DFT results

r2SCAN+rVV10 gives HgZnGa3As3Se2 [Pmn21] a B0 of 68 GPa.
EAM (force field) predicts that AlAg [#187] (periodic 1/1 multilayer) (remark: doubtful: it relaxed to a cell whose proportions differ from the given one's by over 8%) has a B0 of 108 GPa.
r2SCAN meta-GGA predicts that HoPd3S4 [#223] has a B0 of 118 GPa.
r2SCAN meta-GGA gives Ni2CrSe4 [Imma] a B0 of 73 GPa.
Stillinger-Weber (force field) predicts that Hg3SSe2 [I-4m2] has a B0 of 57 GPa.
r2SCAN meta-GGA predicts that Mn3Ni2Be20Al5 [#5] has a B0 of 131 GPa.
revPBE, Reuss's bound, as under hydrostatic pressure predicts that α-BIBO (remark: it relaxed far from the starting structure) has a B0 of 30 GPa. Experimentally, BiB3O6 (C2) has a bulk modulus of 38 GPa (high-pressure powder XRD).
r2SCAN meta-GGA gives SrCu2(SeO3)2Cl2 [#4] a B0 of 46 GPa.
r2SCAN meta-GGA gives Ag3Bi4O12 [#204] a B0 of 130 GPa.
r2SCAN meta-GGA gives rhombohedral divanadium trioxide a B0 of 199 GPa. As measured, it has a bulk modulus of 167.82 GPa (α-Al2O3 type (trigonal), single crystal, 298 K, isothermal, Hill average, ultrasonic pulse).
r2SCAN meta-GGA predicts that TbO(OH) [P21/m] has a B0 of 118 GPa.
r2SCAN+rVV10 gives Y3GaS6 [#36] a B0 of 72 GPa.
DFT-LDA gives NO2 (nitrogen(IV) oxide) [#2] (pressurized to 4.5 GPa) a B0 of 44 GPa. Experimentally, NO2 (ionic nitrosonium nitrate) has a bulk modulus of 45 GPa (zero-pressure value from equation of state).
vdW-DF3-opt2, Reuss's bound, as under hydrostatic pressure gives rhombohedral dibismuth tritelluride [#166] a B0 of 29 GPa. In experiments on it, the bulk modulus is 28.1 GPa (powder, equation-of-state fit below 3.2 GPa).
r2SCAN meta-GGA gives MgZr3O [#63] a B0 of 109 GPa.
r2SCAN+rVV10 predicts that SbS2 [#14] has a B0 of 27 GPa.
r2SCAN meta-GGA gives LiCaGe [#62] a B0 of 40 GPa.
PET-OMAD-S+D3(BJ) (machine-learned potential) predicts that CdMgZn3S2Te3 [Cm] has a B0 of 56 GPa.
DFT (PBEsol) gives Ba4PBr5 [#71] a B0 of 22 GPa.
r2SCAN+rVV10 predicts that AlSi7C7N [#31] has a B0 of 227 GPa.
PET-OMAD-S (machine-learned potential) gives Nb2S5 [C2/c] a B0 of 34 GPa.
r2SCAN+rVV10 gives Y2CSe [R-3m] a B0 of 106 GPa.
r2SCAN meta-GGA gives Ti2TaSn2C2 [#166] a B0 of 143 GPa.
r2SCAN+rVV10 predicts that ZnIn2Te4 (zinc indium telluride) [#121] has a B0 of 32 GPa.
r2SCAN meta-GGA predicts that TaRu3 [#194] has a B0 of 296 GPa.
r2SCAN+rVV10 gives Sm3TiSb5 [#193] a B0 of 73 GPa.
r2SCAN meta-GGA gives La2Ag3ZnGa4 [#115] a B0 of 82 GPa.
r2SCAN meta-GGA gives Y3Mg5 [#65] a B0 of 42 GPa.
r2SCAN meta-GGA predicts that Ni3Ir [#12] has a B0 of 245 GPa.
SevenNet-l3i5 (machine-learned potential) gives Ba3Au2Zn2As4 [#164] a B0 of 49 GPa.
r2SCAN meta-GGA predicts that CuAuS4 [#13] has a B0 of 54 GPa.
r2SCAN meta-GGA gives Zr2NiRuSb2 [#122] a B0 of 142 GPa.